Calculated properties

TiS (P63/mmc) / GGA-PBEsol / formation energy -1.59 eV/atom [experiment: formation enthalpy = -63.4 kcal/mol (298 K)]
Cd5S3Se2 (Immm), +1.5% shear strain between [001] and [100] / r²SCAN / calculated band gap 0.19 eV
La3FeInS7 (lanthanum iron indium sulfide) (P63), evaluated at temperature T = 300 K / r²SCAN / frequency below which heat is carried (50%) 30 cm-1 / frequency below which heat is carried (90%) 102 cm-1
La4Sn2P (lanthanum tin phosphide) (C2/m) / r²SCAN / log moment slope with log volume 1.70 / hydrostatic bulk modulus 48.1 GPa
Zr-Ga compound Zr2Ga3 (Fdd2) / r2SCAN+rVV10 / bulk modulus 125 GPa
K2VF6 (potassium vanadium fluoride) (C2/m) / HSE / sizes of the largest moments within atomic spheres (V) 0.78 μB
Cu2Sb-type MnAlGe, under 5 GPa / PET-OMat-S (machine-learned potential) / volume 14.3 Å³/atom [experiment: MnAlGe (P4/nmm) at ambient pressure: volume = 15.15 Å³/atom (diffraction)]
Ba-Sr-Ca compound Ba2SrCa7 (Cmmm) / r²SCAN / volume 49.7 Å³/atom
CSi3 (P-3m1) / r²SCAN / lowest optical phonon at the zone centre (negative if imaginary) 100.9 cm⁻¹
W-Pt compound WPt5 (P4/mmm) / GGA-PBEsol / density of states within about 0.2 eV of the Fermi level 1.201 states/eV per atom
Co-Pd-Ga compound CoPd4Ga3 (Pbam) / r²SCAN / density 10.16 g/cm³ / energy above competing phases 86 meV/atom / cohesive energy 4.19 eV/atom / states at Fermi level 0.35 per eV per atom
ScPt(110) (Pm-3m) grown on Ga2AsP(100) (P-4m2) [zincblende (110)] / r2SCAN+rVV10 (remark: this method failed a lab check: work of separation) / work of separation 2.02 J/m²
TiNbC (titanium niobium carbide) (I41md), cell parameters taken from TiVC / r²SCAN / mean distance to the nearest neighbour 2.042 Å / mean distance from the Nb site to its 3 nearest neighbours 2.134 Å
Zr-Pd-Pt compound ZrPdPt7 (Fmm2) / DFT-LDA / calculated band gap 0.00 eV
CaIrPdSi2 (calcium iridium palladium silicide) (I-4m2) / r²SCAN (remark: metallic, and in good metals electrons carry most of the heat) / bulk over shear modulus 2.08 / longitudinal sound speed 5.19 km/s / transverse sound speed 2.81 km/s / mean sound speed 3.13 km/s / Debye temperature 363 K / minimum lattice thermal conductivity 0.91 W/(m K)
ZnH2Se2O8 (P21/c) / HSE / calculated least direct gap 5.17 eV / calculated band gap with spin-orbit coupling 5.17 eV